Computed values

r²SCAN predicts that PaRu₂Al (space group Fm3̄m) has an energy of formation of -0.6 eV per atom. r²SCAN gives NiPdCu₂ (space group P4/mmm) an energy of formation of 0.0 eV per atom. r²SCAN+rVV10 gives SrCa4 (space group P63/mmc) an energy above competing phases of 16 meV/atom and a states at Fermi level of 1.02 per eV per atom. r²SCAN gives LuTaO4 (space group I41/amd) a volume of 14 Å³ per atom. Experimentally, LuTaO4 (P2/c) has a volume of 11.92 Å³/atom (diffraction). r²SCAN gives lead sulfide (PbS) (space group P6₃/mmc) an energy of formation of -0.6 eV per atom. In the lab, PbS (Fm-3m) shows a formation enthalpy of -100.4 kJ/mol (298 K). WC gives Al₂PAs (space group R3m) a calculated smallest direct gap of 2.127 eV. PBEsol predicts that CsNa₃I₄ (space group Pm3̄m) has a bulk modulus of 14 GPa. PBE gives AgO (space group I41/a) a density of 7.27 g/cm³, an energy above competing phases of 36 meV/atom and a cohesive energy of 2.89 eV/atom. As measured, AgO (P21/c) has a density of 7.5 g/cm³ (298 K). PBEsol with the coupling to phonons gives LiSn₂Se₃ (space group Immm) a Sommerfeld coefficient γ of 12.95 mJ/(mol K²). r²SCAN+rVV10 predicts that CrRhO3 (space group R3c) has a density of 6.71 g/cm³ and a cohesive energy of 5.33 eV/atom. a learned potential, quasi-harmonic to first order, on a structure that the potential relaxed and DFT didn't gives TbHg₃ (space group P6₃/mmc) a mean linear thermal expansion at 300 K by a learned potential of 19.8 10⁻⁶/K, a mean Grüneisen parameter at 300 K by a learned potential of 2.49, a thermal pressure coefficient at 300 K by a learned potential of 4.52 MPa/K, a thermal expansion along a at 300 K by a learned potential of 17.7 10⁻⁶/K, a thermal expansion along b at 300 K by a learned potential of 17.7 10⁻⁶/K and a thermal expansion along c at 300 K by a learned potential of 23.9 10⁻⁶/K. HSE06 predicts that LaPtSb (space group F4̄3m) has a calculated least direct gap of 0.78 eV.